First-principles data

When Ge1 Se3 Sn2 in P3m1, trigonal is calculated with r2SCAN shifted to the HSE06 gap + spin-orbit coupling, the computed optical absorption onset relative to E_g is 0.01 eV, the energy at which direct absorption first reaches 10 per micrometre is 0.80 eV, the α_direct at λ = 589 nm is 71 per μm and the ideal PCE at 0.5 μm absorber thickness (direct transitions only) is 2.2 %.

We ran r2SCAN+U on LiFe4(PO4)4 in C2 and found that its atomic volume is 10.6 A^3/atom.

When N6 Sr1 in Fddd, orthorhombic is calculated with r2SCAN meta-GGA, the cell length a is 6.108 Å, the cell parameter along the b axis is 11.575 Å and the c-axis length is 11.811 Å. When it is measured, a = 6.12, b = 11.546, c = 11.826 Å (single crystal, single-crystal X-ray diffraction, on the paper's own axes).

When a Ti vacancy (V_{Ti}) in Bi6 O18 Te1 Ti3 in P1, triclinic (at (0.36, 0.04, 0.78), Wyckoff 1a) is calculated with r2SCAN with HSE06 band edges, the (-2/-4) CTL above the VBM is 1.49 eV and the (-2/-4) CTL below the CBM is 2.25 eV.